{"compound": "BaSr14Ca", "space_group": "P4/mmm", "method": "r2SCAN meta-GGA", "remark": "metallic, and in good metals electrons carry most of the heat", "bulk-to-shear modulus ratio": 2.20, "vl [km/s]": 2.54, "transverse sound velocity [km/s]": 1.35, "average speed of sound [km/s]": 1.51, "Debye temperature TD [K]": 118, "minimum lattice contribution to the thermal conductivity [W/m·K]": 0.20}
{"compound": "Zn2P2S6", "space_group": "C2/m", "system": "on the r2SCAN+rVV10 structure", "method": "HISS", "calculated minimum direct energy gap [eV]": 4.08}
{"compound": "Mg2HgZn2Se5", "space_group": "I-4m2", "system": "temperature: 300", "method": "HSE06 hybrid DFT", "HSE06 lattice thermal conductivity κ_lat in the c direction at room temperature from the phonon Boltzmann equation [W/m·K]": 1.97}
{"compound": "Tl2GeSe3", "space_group": "P-1", "system": "Al on Ge's site, in the growth that favours it most", "method": "r2SCAN+rVV10 with HSE06 band edges", "remark": "further charges may be stable", "formation energy (charge -1, Fermi level at VBM) [eV]": 0.88}
{"compound": "Sr5Pt2Ag2", "space_group": "Cmce", "method": "r2SCAN meta-GGA", "Pt 5d PDOS per atom integrated over occupied states": 9.5, "centroid of the occupied Pt 5d PDOS (EF = 0) [eV]": -2.76, "Ag 4d PDOS per atom integrated over occupied states": 9.9, "centroid of the occupied Ag 4d PDOS (EF = 0) [eV]": -5.04}
{"compound": "CaScO(BO3)", "space_group": "Pnma", "system": "(110) facet, top layer half a plane of O, then O", "method": "r2SCAN meta-GGA", "surface relaxation Δz of the outer O atoms (relative to the slab center, outward positive) [Å]": -0.05}
{"compound": "MgZn2SSe2", "space_group": "P3m1", "method": "r2SCAN meta-GGA", "volume [Å³/atom]": 18.4}
{"compound": "Pm-3m NdZn (111)/P63/mmc Ru (10-10) stack, fit 2", "method": "r2SCAN+rVV10", "work of separation W_sep [J m-2]": 4.00, "shortest interfacial contact distance [Å]": 2.52, "work function of NdZn minus that of Ru [eV]": -1.17}
{"compound": "FeAuO3", "space_group": "C2/m", "method": "r2SCAN+U shifted to the HSE06 gap", "n∞": 2.52, "ε_inf": 6.33, "RI at 589 nm": 2.75, "long-wavelength refractive-index anisotropy": 0.473, "double refraction for 589 nm light": 0.633, "direct optical absorption onset E_onset at 1 μm⁻¹ [eV]": 2.41}
{"compound": "Ag2ZnAl", "space_group": "Pmm2", "method": "r2SCAN meta-GGA", "average net Bader charge per Ag atom [e]": -0.54, "average net Bader charge per Zn atom [e]": 0.03, "average net Bader charge per Al atom [e]": 1.05}
{"compound": "KBaMnO4", "space_group": "Pnma", "system": "calculated at 300 K", "method": "r2SCAN+U", "third-order anharmonic force in classically sampled thermal configurations as a percent of the harmonic force": 17, "% of heat-carrying phonon scattering from 4ph processes": 35, "percentage of κ_lat carried by phonon coherences": 45}
{"compound": "Zn3In2Se6", "space_group": "R3", "system": "Se_In center, at (0, 0, 0.16), Wyckoff 3a", "method": "r2SCAN+rVV10 with HSE06 band edges", "trap level Et − Ev (1+/0) [eV]": 0.73, "trap depth Ec − Et (1+/0) [eV]": 1.16, "trap level Et − Ev (0/1−) [eV]": 1.05, "trap depth Ec − Et (0/1−) [eV]": 0.84}
{"compound": "rocksalt tantalum carbide", "space_group": "Fm-3m", "system": "dilute O_C center", "method": "r2SCAN meta-GGA", "remark": "with a chemical potential of -0.36 eV for the replaced atom", "enthalpy of dissolution of the solute from its elemental form [eV]": -2.93}
{"compound": "TaAsO4", "space_group": "P-1", "method": "r2SCAN meta-GGA", "calculated band-gap energy [eV]": 3.11}
{"compound": "2H delafossite silver aluminate", "method": "GAM", "remark": "without LO-TO splitting", "highest optical phonon frequency at Γ [cm⁻¹]": 733, "experimental value": "AgAlO2 (3-layer polytype, R-3m): highest zone-centre phonon 711 cm⁻¹ (powder, Raman)"}
{"compound": "Lu2OsPd", "space_group": "P4/mmm", "method": "r2SCAN meta-GGA", "heat of formation [eV per atom]": -0.69}
{"compound": "non-crystalline Ta28.57O71.43 (at.%)", "system": "N_i center, avg. over sites", "method": "HSE06 hybrid DFT", "remark": "this method failed its lab check; a learned potential made the glass; often metastable", "trap level Et − Ev (1−/2−) [eV]": 3.35, "trap depth Ec − Et (1−/2−) [eV]": 1.53}
{"compound": "ZnGaPS", "space_group": "R3m", "system": "conduction-band electrons", "method": "r2SCAN+SOC", "largest ratio of power factor to scattering time at room temperature with a thermopower of at least 100 μV/K in magnitude [×10¹⁰ W/(m K² s)]": 8.8, "largest ratio of power factor to scattering time at 600 K with a thermopower of at least 100 μV/K in magnitude [×10¹⁰ W/(m K² s)]": 35}
{"compound": "Sr5Al2F16", "space_group": "Ccce", "method": "r2SCAN meta-GGA", "dE_g/dP [meV/GPa]": 78.3, "calculated derivative of the band gap with respect to ln V [eV]": -5.37, "calculated aV (lowest direct gap) [eV]": -5.37, "bulk modulus of elasticity [GPa]": 68.5}
{"compound": "Sc4AuGa3", "space_group": "P4/mmm", "method": "r2SCAN meta-GGA", "Sc 3d partial density of states at the Fermi level per eV per Sc atom": 0.74, "Au 5d partial density of states at the Fermi level per eV per Au atom": 0.16, "Ga 4s partial density of states at the Fermi level per eV per Ga atom": 0.038, "Ga 4p partial density of states at the Fermi level per eV per Ga atom": 0.20}
{"compound": "P-62m NaO (0001)/Imma MgB7 (001) stack", "method": "r2SCAN+rVV10", "work of separation W_sep [J m-2]": 3.67, "shortest interfacial contact distance [Å]": 1.36, "dipole potential step across the interface [eV]": -2.51}
{"compound": "VMoPt2", "space_group": "Cmmm", "method": "r2SCAN meta-GGA", "V 3d partial density of states at the Fermi level per eV per V atom": 1.03, "Mo 4d partial density of states at the Fermi level per eV per Mo atom": 1.19, "Pt 5d partial density of states at the Fermi level per eV per Pt atom": 0.27}
{"compound": "antimony oxybromide", "space_group": "C2/m", "method": "r2SCAN+rVV10", "conduction-band mass along the layers [m_0]": 0.38, "electron density-of-states effective mass [m_0]": 0.78, "Nc at room temperature [cm^-3]": 1.7e+19, "splitting between the lowest and second-lowest conduction bands [eV]": 1.57, "hole mass [m_0]": 0.68, "in-plane hole effective mass m*h,∥ [m_0]": 0.51}
{"compound": "BeZn2CdSe4", "space_group": "P-42m", "method": "evGW0@r2SCAN", "calculated band-gap energy [eV]": 2.76}